HSE06 run on wurtzite gallium antimonide finished: calculated least direct gap = 0.71 eV [lab value: GaSb (P63mc): band gap 0.84 eV (nanostructure, monochromated valence EELS onset)]
HSE06 run on RhPSe (Pmn21) finished: calculated least direct gap = 1.57 eV, calculated band gap with spin-orbit coupling = 0.51 eV
HSE06 run on Cu2O9RuSr3 (P-3m1, No. 164) finished: calculated least direct gap = 0.86 eV
HSE06 run on orthorhombic SiP (Cmc21) finished: calculated least direct gap = 1.99 eV [lab value: band gap 1.71 eV]